Computed values

PBEsol predicts that GaAs [P42/mnm] (+2.4% biaxial strain in the (001) plane) has a strain energy per atom of 10.38 meV per atom and an avg. in-plane stress (+ = tension) of 2.815 GPa.
rVV10 gives TiReSeTe3 [#156] (on the lattice of TiZrSeTe3) a calculated band gap of 0.0 eV.
r²SCAN+rVV10 gives Ag2MnSnTe4 [#121] (remark: may be too low, without LO-TO splitting) a phonon cutoff frequency of 201 cm-1.
r2SCAN gives Hf6CuSb2 [P-62m] a plasma frequency of 3.08 eV, an RMS Fermi velocity of 3.39 ×10⁵ m/s, a product of resistivity and mean free path of 18.2 ×10⁻¹⁶ Ω m², a lowest Drude plasma frequency of 1.58 eV, a largest principal plasma frequency of 4.85 eV and a figure of merit ρλ along the optimal transport axis of 7.51 ×10⁻¹⁶ Ω m².
HSE06 predicts that Na2NpCl6 [#136] has a calculated band gap of 3.6 eV.
r²SCAN+rVV10 shifted to the HSE06 gap gives Cu2MgBr4 [#121] an ordinary-ray index of refraction at a wavelength of 589 nm of 1.98 and an index of refraction along c at a wavelength of 589 nm of 1.95.
r²SCAN+U+rVV10 gives FrMoBr6 [#15] a saturation magnetization of 0.045 T.
HSE06 predicts that Rb4Ce3S8 [#166] has a calculated smallest direct gap of 2.01 eV, a calculated energy gap including spin-orbit interaction of 1.85 eV and a calculated smallest direct gap including spin–orbit coupling (SOC) of 1.91 eV.
r2SCAN gives MnPd4Au2 [P1] a Mn 3d orbital occupancy per atom of 5.4, a centroid of the occupied Mn 3d PDOS (EF = 0) of -3.16 eV, a Pd 4d orbital occupancy per atom of 9.4, a centroid of the occupied Pd 4d PDOS (EF = 0) of -2.35 eV, an Au 5d orbital occupancy per atom of 9.7 and a centroid of the occupied Au 5d PDOS (EF = 0) of -4.33 eV.
HSEsol gives B1 ytterbium arsenide an atomic volume of 24 Å^3/atom. Experiment gives it a volume of 23.12 Å³/atom (diffraction).
r²SCAN+rVV10 with HSE06 band edges gives Mg vacancy in MgZnTe2 [P-4m2] (remark: further charges may be stable) a ZPL position for electron capture by a center of charge -1 of 1.42 eV, a Franck–Condon shift for electron capture at charge -1 of 0.33 eV, an average vibrational quantum for electron capture by a centre of charge -1 of 19 meV, a lower bound to the Huang-Rhys S factor for electron capture at a centre in charge state -1 of 17.3, a classical electron capture barrier for charge state -1 of 0.89 eV and an emission maximum assuming radiative electron capture by a center of charge -1 of 1.09 eV.
r²SCAN+rVV10 predicts that C8H5BF3IO4 [#2] has a Vzz at the B nucleus of 2.91 ×10²¹ V/m², an asymmetry parameter η of the B EFG tensor of 0.41, an abs(CQ) for B of 2.85 MHz, a frequency of the uppermost B NQR line of 1.47 MHz, a Vzz at the I nucleus of -146 ×10²¹ V/m² and an asymmetry parameter η of the I EFG tensor of 0.85.
r2SCAN gives Y4N2S3 [#58] a rigidity modulus of 43.6 GPa, a Young's modulus of elasticity of 110 GPa, a Poisson's ratio ν of 0.26, a ρ_calc of 4.35 g/cm³, a modulus of hydrostatic compression of 65.1 GPa and a universal elastic anisotropy index of 1.2.
r2SCAN gives Mg5Rh2Pt [#55] a C_abs/V of a small sphere in water (400–700 nm) of 18 μm²/μm³ and a C_abs/V of a small sphere in water (700–1350 nm) of 5.9 μm²/μm³.
r2SCAN gives VMo2CoP4 [P-3m1] a mean Bader charge on vanadium atoms of 1.19 e, a mean Bader charge on molybdenum atoms of 0.85 e, a mean Bader charge on cobalt atoms of 0.20 e and a mean Bader charge on phosphorus atoms of -0.77 e.
r2SCAN gives Ga4SnO8 [#12] an electron Fröhlich coupling constant of 1.26, an electron polaron binding energy of 93 meV, a polaron-renormalized electron effective mass of 0.35 m_e, a hole polaron coupling constant (Froehlich alpha) of 5.41, an Eb (hole polaron) of 427 meV and a ⟨ħω_LO⟩ of 73 meV.
r²SCAN+rVV10 predicts that LiNpSnCl6 [#163] has a convex hull distance ΔE_hull of 82 meV per atom, an energy of cohesion of 3.91 eV/atom, a ρ_calc of 3.95 g/cm³ and a formation energy with SOC of -1.892 eV/atom.
r²SCAN+rVV10 predicts that HgFeRh4Al2 [#123] has a total magnetic moment per atom of 0.6 μ_B/atom.
PBEsol predicts that Ba2Zn2OSe2F2 [#139] has a lowest zone-centre optic mode frequency (negative when imaginary) of 42.23 cm-1, a mean high-frequency relative permittivity of 5.478, a direction-averaged n(0) of 2.341 and a Δn (ne − no) of -0.274.
r2SCAN predicts that Rh2Ga [#62] has a dNN(Rh–Ga) of 2.52 angstrom.
MACE-MPA-0 (machine-learned potential) gives the (110) surface of half-Heusler TiNiGe (5.9 Å film) a surface formation energy of 1.8 J/m2.
r²SCAN+rVV10 predicts that PdPTe [#60] has a Vzz at the P nucleus of -6.80 ×10²¹ V/m², an asymmetry parameter η of the P EFG tensor of 0.97, a Vzz at the Te nucleus of 41.1 ×10²¹ V/m² and an asymmetry parameter η of the Te EFG tensor of 0.82.
HSE06 predicts that titanium(III) sulfide [#15] has a largest absolute integrated magnetization in any Ti atomic sphere of 0.69 Bohr magnetons.
r2SCAN predicts that Fe3Rh4Zn [Pmmm] has a bulk modulus B0 of 210 GPa.